We ran r²SCAN on LaY2SbN [Cmcm] and found that its mean atomic volume is 23.9 Å³/atom.
When SrY2O4 (Pnma) is measured, the band gap is 6.1 eV (vacuum-ultraviolet reflectance). When CaFe2O4-type strontium yttrium oxide is calculated with GW (G0W0@r2SCAN), the calculated energy gap is 6.07 eV.